crystal  space group  measured  functional  bulk elastic modulus [GPa]
Os2B3  P63/mmc  bulk modulus 397 GPa (powder, synchrotron XRD in a diamond anvil cell to 358 GPa)  r2SCAN meta-GGA  356
Y5ZrGe3Se3  Cm  -  r2SCAN meta-GGA  76